Calculated properties

| Crystal | Symmetry | Case | expt. | Theory | Remark | Result |
|---|---|---|---|---|---|---|
| LaGe2TaO8 | I-4 | In substituting for Ge (site 1 of 2), 1 in 4 | - | BLYP | - | theoretical widest gap in the density of states around E_F 2.943 eV; theoretical occupied-unoccupied gap 0.528 eV |
| β-Ga₂Se₃ | Cc | - | band gap 1.98 eV (β, 300 K, indirect, optical absorption) | LDA | - | theoretical widest gap in the density of states around E_F 0.991 eV; theoretical occupied-unoccupied gap 0.991 eV |
| Li2 O6 Te1 Ti1 | R3 | lead substitutional on lithium (3-fold site), 1 in 8 | undoped Li2 O6 Te1 Ti1 (Pnn2): band gap 3.67 eV | HSE06 | - | theoretical widest gap in the density of states around E_F 1.905 eV; theoretical occupied-unoccupied gap 0.000 eV |
| ZrS3 | P21/m | Fe substituting for S (site 1 of 3), 8.33% Fe | undoped ZrS3 (monoclinic, P21/m): optical gap 2.17 eV (single crystal, optical transmission) | rVV10 | - | theoretical widest gap in the density of states around E_F 0.679 eV; theoretical occupied-unoccupied gap 0.679 eV |
| SrLaCuTe3 | P-1 | neutral La-on-Sr antisite, 36-atom cell | - | WC | - | theoretical widest gap in the density of states around E_F 0.371 eV; theoretical occupied-unoccupied gap 0.000 eV |
| N2 Pt1 | Pa3̄ | lutetium substitutional on platinum, 1 in 8 | - | HSE06 | - | theoretical widest gap in the density of states around E_F 0.981 eV; theoretical occupied-unoccupied gap 0.000 eV |
| cubic CsCdCl₃ | - | neutral chlorine vacancy defect, 35-atom cell | undoped CsCdCl3 (P63/mmc): optical gap 4.75 eV (optical absorption) | HSE06 | - | theoretical widest gap in the density of states around E_F 3.003 eV; theoretical occupied-unoccupied gap 0.000 eV |
| Al1 Ga2 Li3 O6 | C2/m | - | - | r²SCAN | - | theoretical widest gap in the density of states around E_F 5.416 eV; theoretical occupied-unoccupied gap 5.416 eV |
| AgVF6 | P42/mcm | neutral V-on-Ag antisite, 32-atom cell | - | DD-PBE0 | doubtful | theoretical widest gap in the density of states around E_F 2.688 eV |
| In3Ga3S2Te4 | Cm | Se substituting for S (site 1 of 2), 1 in 6 | - | r²SCAN+D4 | - | theoretical widest gap in the density of states around E_F 1.224 eV; theoretical occupied-unoccupied gap 1.224 eV |
| Ag3 N1 O3 Se1 | R3c | arsenic substitutional on nitrogen, 1 in 4 | - | M06 | - | theoretical widest gap in the density of states around E_F 2.364 eV; theoretical occupied-unoccupied gap 2.364 eV |
| thortveitite-type Y₂Si₂O₇ | - | germanium substitutional on oxygen (site 3 of 3), 7.14% Ge | - | HSE06 | - | theoretical widest gap in the density of states around E_F 2.421 eV; theoretical occupied-unoccupied gap 2.421 eV |
| ullmannite-type IrBiSe | - | tin substitutional on bismuth, 1 in 8 | - | r²SCAN | - | theoretical widest gap in the density of states around E_F 0.690 eV; theoretical occupied-unoccupied gap 0.000 eV |
| Ga3AlSe2S2 | P3m1 | neutral Ga-on-Al antisite, 32-atom cell | - | HSE06+D3(BJ) | - | theoretical widest gap in the density of states around E_F 1.996 eV; theoretical occupied-unoccupied gap 1.996 eV |
| F5 Li2 Mn1 | C2/c | neutral fluorine vacancy defect (next to 3 Li and 1 Mn), 32-atom cell | - | HSE06 | doubtful | theoretical widest gap in the density of states around E_F 2.282 eV |
| TaMoSe4 | - | sheet | - | HSE06 | - | theoretical widest gap in the density of states around E_F 1.109 eV; theoretical occupied-unoccupied gap 0.580 eV |
| ilmenite NiTiO₃ | - | - | ordered moment 2.3 μB (for Ni, neutron diffraction) | sX-LDA | not the ground state | theoretical widest gap in the density of states around E_F 4.773 eV; theoretical occupied-unoccupied gap 4.773 eV; largest on-site spin moment 1.808 Bohr magnetons |
| Ba3 O5 Si1 | I4/mcm | lutetium substitutional on barium (8-fold site), 1 in 12 | - | PBEsol | - | theoretical widest gap in the density of states around E_F 2.408 eV; theoretical occupied-unoccupied gap 0.259 eV |
| Al5 Ga1 P6 | P31m | - | - | SCAN | - | theoretical widest gap in the density of states around E_F 2.046 eV; theoretical occupied-unoccupied gap 2.046 eV |
| Rb2SiS3 | C2/m | - | - | AK13 | - | theoretical widest gap in the density of states around E_F 4.225 eV; theoretical occupied-unoccupied gap 4.225 eV |
| Ca1 Pb2 Sn1 Te4 | P2/m | - | - | LDA | - | theoretical widest gap in the density of states around E_F 0.552 eV; theoretical occupied-unoccupied gap 0.552 eV |
| Hg2Zn3Te5 | Cm | Al substituting for Hg (site 1 of 2), 1 in 6 | - | r²SCAN | - | theoretical widest gap in the density of states around E_F 0.507 eV; theoretical occupied-unoccupied gap 0.000 eV |
| Ba2 Cd1 H6 | I4/mmm | neutral hydrogen vacancy defect (12-fold site), 45-atom cell | - | DD-RSH-CAM | - | theoretical widest gap in the density of states around E_F 1.740 eV; theoretical occupied-unoccupied gap 0.895 eV; total spin magnetic moment of the cell 1 Bohr magnetons; largest on-site spin moment 0.036 Bohr magnetons |
| Cs2ZnPo2 | C2/c | Al substituting for Zn, 1 in 6 | - | HISS | - | theoretical widest gap in the density of states around E_F 2.023 eV; theoretical occupied-unoccupied gap 0.000 eV |